Calculated properties

formula	theory	dν/dP of the highest-wavenumber mode [cm-1/GPa]	mode Grüneisen parameter of the highest-frequency phonon	minimum mode Grüneisen parameter for frequencies at or above 50 cm-1	bulk modulus (K) [GPa]	experiment
tetragonal double perovskite Ba₂YTaO₆	r2SCAN meta-GGA	6.2	1.10	0.4	146	Ba2YTaO6 (Fm-3m): bulk modulus 157 GPa (powder, synchrotron X-ray diffraction in a diamond anvil cell)